Simulation summary

compound  space group  case  functional  result  experiment
ScCu4P2  -  (11-20) film, about 8 Å thick (on the ordered crystal's own axes)  HSE12  theoretical band gap 0.00 eV  -
zinc gold fluoride ZnAu2F8  P21/c, No. 14  Au antisite on the Zn site  r2SCAN with HSE06 band edges  unpaired electrons (charge +1) 2; unpaired electrons (charge 0) 1; unpaired electrons (charge -1) 0.00  -
monoclinic FeAsO4  -  -  r2SCAN+rVV10  volume 12.3 Å³ per atom  volume = 12.36 Å³/atom (diffraction)
Ra2PoBr2  P-3m1, No. 164  -  r2SCAN shifted to the HSE06 gap+SOC  theoretical onset above band gap 0.13 eV; onset of direct absorption at 10 per μm 3.20 eV; direct absorption at 589 nm 0.00 per μm; efficiency of an ideal solar cell 0.5 μm thick by direct absorption 9.5 %  -
CaGeSeO6  P312, No. 149  -  r²SCAN  vibrational free energy (50 K) 79 meV/atom; vibrational free energy (100 K) 78 meV/atom; vibrational free energy (200 K) 72 meV/atom; vibrational free energy (298 K) 59 meV/atom; vibrational free energy (600 K) -12 meV/atom; vibrational free energy (1000 K) -162 meV/atom  -
intermetallic SrAg2Au10  Fmmm, No. 69  -  r²SCAN  plasma frequency 4.96 eV; rms Fermi velocity 9.09 ×10⁵ m/s; resistivity times mean free path 19.1 ×10⁻¹⁶ Ω m²; lowest plasma frequency 4.60 eV; highest plasma frequency 5.27 eV; resistivity times mean free path along best axis 17.9 ×10⁻¹⁶ Ω m²  -
copper palladium oxide CuPdO2  Pmna, No. 53  -  r²SCAN  net magnetic moment 0.00 μB per atom  -
intermetallic TaRu  Cmcm, No. 63  -  r²SCAN  volume 16.1 Å³ per atom  TaRu (P4/mmm): volume = 15.79 Å³/atom (diffraction)
ZnGaON  Pmc21, No. 26  at a temperature of 300 K  r²SCAN  lattice thermal conductivity within one 100 nm grain (a) 17 W/(m K); lattice thermal conductivity within one 100 nm grain (b) 13 W/(m K); lattice thermal conductivity within one 100 nm grain (c) 14 W/(m K)  -
GeSiSe3  P-31m, No. 162  -  r2SCAN+rVV10  field gradient Vzz (Se) 17.2 ×10²¹ V/m²; field gradient's asymmetry (Se) 0.45  -
C18H22N4O6  P-1, No. 2  -  HSE  theoretical least direct gap 4.56 eV; theoretical band gap with spin-orbit coupling 4.48 eV  -
IrSbP  P21/c, No. 14  (010) facet, P-terminated, with Sb beneath, from the bulk band edges  r²SCAN  surface ionization energy 5.48 eV  -
actinium tantalum oxide Ac5Ta2O12  C2/m, No. 12  -  r²SCAN  hole mass (along b) 4.8 m_e  -
CuHg(SeO3)2  P21/c  -  r2SCAN+U  nearest neighbours (Se–O) 1.70 Å; nearest neighbours (Cu–O) 1.93 Å; nearest neighbours (Hg–O) 2.22 Å  -
nickel gallium aluminum oxide NiGaAlO4  Imma, No. 74  at a temperature of 300 K  r2SCAN+U  frequency below which heat is carried in 100 nm grains (50%) 132 cm-1; frequency below which heat is carried in 100 nm grains (90%) 334 cm-1  -
cesium lithium osmium chloride CsLiOsCl6  P312, No. 149  -  r2SCAN+rVV10  magnetisation 0.087 T  -